DFT results

Q: What does r²SCAN+U give for Pb3FeF9·H2O [P-1]?
A: The convex hull distance ΔE_hull is 0.0 meV atom⁻¹, the density is 6.72 g/cc and the SOC-corrected formation energy is -2.256 eV atom⁻¹.

Task: estimate the HSE06 result for Zn-site Cr (Cr_Zn) in Hg2CdZnS4 [I-42m].
Answer: charge-state transition level (1+/2+) referenced to the VBM 0.20 eV, charge-state transition level (1+/2+) under the CBM 1.17 eV, charge-state transition level (0/1+) referenced to the VBM 0.83 eV and donor ionization energy (0/1+) 0.54 eV

Task: estimate the r²SCAN+rVV10 with HSE06 band edges result for the 2D heterostructure CdCl2/PtSTe.
Answer: conduction band discontinuity ΔE_c (positive if higher in the top layer) 0.186 eV

Q: What does G0W0+BSE give for CdSiF6 [R-3]?
A: The binding energy E_b of the lowest-energy direct exciton is 1.865 eV, the excitation energy of the lowest-lying bright excitonic state is 8.326 eV and the refractive index n at 589 nm with electron-hole interaction is 1.410.

Q: What does HSE06 give for Sr2(BO3)Br [P-3m1]?
A: The calculated smallest valence-to-conduction band separation at the same k-point is 4.72 eV and the calculated band gap including spin-orbit coupling is 4.72 eV.

Task: estimate the r²SCAN result for Lu15YO24 [C2].
Answer: volume 14 Å³/atom

Task: estimate the r²SCAN result for Fe2Al2Si3 [Im-3m].
Answer: enthalpy of formation 0.0 eV atom⁻¹

Task: estimate the HSE06 result for neutral Cd on the Mg site (Cd_Mg) (site 1 of 3) in Mg6CdZnS8 [P4/mmm] (32 atoms/cell).
Answer: calculated max. energy gap near E_F 1.239 eV and calculated highest occupied to lowest unoccupied eigenvalue gap 1.239 eV

Task: estimate the r²SCAN+rVV10 result for KNaGe2Br6 [C2/c].
Answer: Ge–Br nearest-neighbor distance 2.50 Å, Na–Br nearest-neighbor distance 2.98 Å and K–Br nearest-neighbor distance 3.32 Å

Task: estimate the r²SCAN result for Fe3GaSi2 [P-3m1].
Answer: shear modulus 142 GPa and elastic modulus (E) 359 GPa

Task: estimate the r²SCAN shifted to the HSE06 gap with spin–orbit coupling result for Bi2Sn2S5 [P-3m1].
Answer: refractive index extrapolated to infinite wavelength 4.83, ion-clamped dielectric constant 23.3, refractive index at 589 nm 4.02, birefringence Δn at long wavelengths 0.475, optical anisotropy Δn (589 nm) 0.134 and E_onset (direct absorption, α = 1/μm) 0.52 eV

Task: estimate the r²SCAN+rVV10 result for C12H16ClN5O2S [P-1].
Answer: H–O nearest-neighbor distance 0.99 Å, H–N nearest-neighbor distance 1.04 Å, C–H nearest-neighbor distance 1.08 Å, C–N nearest-neighbor distance 1.31 Å, C–O nearest-neighbor distance 1.34 Å and C–C nearest-neighbor distance 1.38 Å

Q: What does SevenNet-l3i5 (machine-learned potential) give for ScSbNi2O6 [R3] (-1% biaxial strain parallel to (11-20)) (remark: not the ground state; without LO-TO splitting)?
A: The highest-frequency Γ mode without LO–TO splitting is 674 1/cm.
Measurements on unstrained ScSbNi2O6 (R3) find a highest zone-centre phonon of 723 cm⁻¹ (polycrystal, unpolarised Raman).

Task: estimate the r²SCAN result for SrAgZn [C2/m].
Answer: volume 25 Å³/atom

Q: What does r²SCAN give for PtSbP [P21/c]?
A: The interband ε_2 at 3 eV is 24 and the interband ε_2 at 5 eV is 10.

Task: estimate the r²SCAN+rVV10 result for PbSe(100) with a Pm(0001) overlayer.
Answer: shortest interatomic distance across the interface 2.93 Å and interfacial dipole -0.767 eV